First-principles data

Crystal & Symmetry & System & experiment & Theory & Result \\
\hline
holmium iron carbide Ho$_{2}$FeC$_{4}$ & Ibam & - & - & DFT-r2SCAN & energy above the convex hull 0.0 meV atom⁻¹; Fermi-level density of states 0.03 per eV per atom; band-structure Sommerfeld coefficient γ$_{band}$ 0.49 mJ/(mol K²); calculated density 8.16 g/cm^3; net non-4f magnetic moment 0.00 μB per formula unit \\
CaZrO3 & R-3 & - & CaZrO3 (Pnma): heat capacity 99.55 J/(mol K) (296.1 K) & DFT-r2SCAN & constant-volume heat capacity (Cv, 50 K) 11.0 J/(mol K); constant-volume heat capacity (Cv, 100 K) 37.5 J/(mol K); constant-volume heat capacity (Cv, 200 K) 78.0 J/(mol K); constant-volume heat capacity (Cv, 298 K) 98.0 J/(mol K); constant-volume heat capacity (Cv, 600 K) 117.0 J/(mol K); constant-volume heat capacity (Cv, 1000 K) 121.5 J/(mol K) \\
Ni$_{2}$RhPt$_{8}$ intermetallic & P$\bar{1}$ & - & - & DFT-r2SCAN & energy above the convex hull 27 meV atom⁻¹; E$_{coh}$ 5.53 eV/atom; Fermi-level density of states 1.10 per eV per atom; band-structure Sommerfeld coefficient γ$_{band}$ 28.6 mJ/(mol K²); calculated density 18.5 g/cm^3; formation energy per atom including spin-orbit coupling -0.048 eV/atom \\
Pd6Cu2Ag & P-6m2 & - & - & DFT-r2SCAN & energy above the convex hull 74 meV atom⁻¹; E$_{coh}$ 3.92 eV/atom; Fermi-level density of states 1.02 per eV per atom; band-structure Sommerfeld coefficient γ$_{band}$ 21.69 mJ/(mol K²); calculated density 10.99 g/cm^3 \\
pyrochlore Lu$_{2}$V$_{2}$O$_{7}$ & - & element: Lu & - & harmonic phonons (r2SCAN+U, with PBEsol+U's Born charges) & upper limit over lower limit of the lowest-frequency gap in the r2SCAN+U phonon spectrum (set to 1 without a gap) 1.09; zero-point energy (r2SCAN+U) 61.8 meV atom⁻¹; vibrational entropy at 298 K (r2SCAN+U) 245 J/(mol K); C$_{V}$ at 298 K (harmonic, r²SCAN+U) 216 J/(mol K); average vibrational frequency of Lu atoms (r2SCAN+U) 106 cm^-1; average force constant of lutetium (r²SCAN+U) 192 N/m \\
Ag$_{4}$MnGe$_{2}$S$_{7}$ & Cc & - & - & DFT-r2SCAN & 50 K vibrational entropy 99 J/(mol K); 100 K vibrational entropy 213 J/(mol K); 200 K vibrational entropy 388 J/(mol K); 298 K vibrational entropy 511 J/(mol K); 600 K vibrational entropy 743 J/(mol K); 1000 K vibrational entropy 920 J/(mol K) \\
CsPO$_{2}$S & P$\bar{1}$ & - & - & r2SCAN+rVV10 & constant-volume heat capacity (Cv, 50 K) 35.5 J/(mol K); constant-volume heat capacity (Cv, 100 K) 55.5 J/(mol K); constant-volume heat capacity (Cv, 200 K) 79.0 J/(mol K); constant-volume heat capacity (Cv, 298 K) 93.0 J/(mol K); constant-volume heat capacity (Cv, 600 K) 112.5 J/(mol K); constant-volume heat capacity (Cv, 1000 K) 119.5 J/(mol K) \\
Co$_{3}$CuAu$_{4}$In$_{4}$ intermetallic & P2/m & - & - & PBEsol+DMFT & Sommerfeld coefficient γ 54.11 mJ/(mol K²) \\
WP2 & Cmc21 & - & Sommerfeld coefficient 1.5 mJ/(mol K²) (at low temperatures, by heat capacity, on single crystals) & DFT-r2SCAN & electron–phonon coupling constant λ 0.19; proportion of the total e-ph coupling strength λ carried by the three lowest-lying branches 23 %; SC transition temperature (Tc) 0.00 K; T$_{c}$ (anisotropic) 0.00 K; electronic specific heat coefficient γ including electron-phonon enhancement 1.5 mJ/(K² mol of formula units); DOS at E$_{F}$ summed over both spin channels 0.17 per eV per atom \\
Ni$_{7}$AlSb$_{2}$P$_{2}$ & I4/mmm & - & - & DFT-r2SCAN & energy above the convex hull 89 meV atom⁻¹; E$_{coh}$ 4.37 eV/atom; Fermi-level density of states 0.27 per eV per atom; band-structure Sommerfeld coefficient γ$_{band}$ 7.7 mJ/(mol K²); calculated density 7.13 g/cm^3; formation energy per atom including spin-orbit coupling -0.369 eV/atom \\
distorted inverse spinel lithium copper vanadate (LiCuVO4) & - & - & - & DFT-r2SCAN & constant-volume heat capacity (Cv, 50 K) 14.7 J/(mol K); constant-volume heat capacity (Cv, 100 K) 50.4 J/(mol K); constant-volume heat capacity (Cv, 200 K) 103.6 J/(mol K); constant-volume heat capacity (Cv, 298 K) 130.9 J/(mol K); constant-volume heat capacity (Cv, 600 K) 160.3 J/(mol K); constant-volume heat capacity (Cv, 1000 K) 168.7 J/(mol K) \\
silver bismuth tin sulfide Ag$_{3}$Bi$_{3}$SnS$_{8}$ & R$\bar{3}$m & - & - & DFT-r2SCAN & 50 K vibrational entropy 108 J/(mol K); 100 K vibrational entropy 253 J/(mol K); 200 K vibrational entropy 465 J/(mol K); 298 K vibrational entropy 604 J/(mol K); 600 K vibrational entropy 858 J/(mol K); 1000 K vibrational entropy 1048 J/(mol K) \\